Within DFT-r2SCAN, rhombohedral Y₂C (yttrium carbide) [R3̄m, #166] (+3% uniaxial strain along [0001], other dimensions held) (remark: without LO-TO splitting) is found to have a top zone-centre optical mode of 394 cm^-1. tetragonal Ba₂CuS₂Br₂ [I4/mmm, #139] was studied in r2SCAN+rVV10, where its volume equals 27.0 A^3/atom. orthorhombic Ni₄AlB₄ (nickel aluminum boride) [Immm, #71] was studied in PBEsol, quasi-harmonic to first order, where its PBEsol coefficient of linear thermal expansion (CLTE) at 300 K, averaged over the three axes equals 10.5 ppm/°C, its linear thermal expansivity α averaged from 300 K to 1000 K using the PBEsol functional equals 12.2 ppm/°C, its mode-averaged Grüneisen parameter at 300 K calculated with the PBEsol functional equals 1.90 and its PBEsol thermal pressure coefficient at 300 K equals 7.06 MPa/K. In the lab, unstrained PbTe (Fm-3m) shows a volume of 33.61 Å³/atom (298 K, diffraction). altaite (PbTe) (+1.5% biaxial strain in the (001) plane) was studied in DFT-PBE, where its volume equals 36.2 A^3/atom. Experiment gives KIO3 (P1) a formation enthalpy of -508 kJ/mol (298 K). KIO3 [Pc] was studied in DFT-r2SCAN, where its enthalpy of formation equals -0.99 eV/atom. tetragonal Li₄Pt₂SnSi (lithium platinum tin silicide) [P4̄m2, #115] was studied in DFT-r2SCAN, where its K0 equals 97 GPa. Within DFT-r2SCAN, hexagonal NbV₂ intermetallic [P6₃/mmc, #194] is found to have an electron velocity at the Fermi level of 1.98 10⁵ m/s. tetragonal Sn₂GeSi [P4̄m2, #115] was studied in DFT (LDA), where its theoretical Eg (direct) equals 0.328 eV. Within r2SCAN+D3(BJ), tetragonal Ta₂RuCu intermetallic [P4mm, #99] is found to have an electronic DOS in a window of about ±0.2 eV centered on the Fermi energy of 0.421 states/eV per atom and an average Fermi velocity of 4.267 10⁵ m/s. CdPO3 [P-31m] was studied in vdW-DF3-opt2, where its theoretical density equals 4.52 g/cm3 and its energy above the lowest-energy combination of other phases equals 260 meV per atom. In experiments on Li2O (Fm-3m), the volume is 8.23 Å³/atom (diffraction). Within DFT-HSE06, Li2O [Fm-3m] is found to have a volume of 7.9 A^3/atom. The (101̄1) surface plane of rhombohedral Ba₂SrPd₂ intermetallic [R3̄, #148] was studied in DFT-r2SCAN, where its surface formation energy equals 0.43 J/m^2.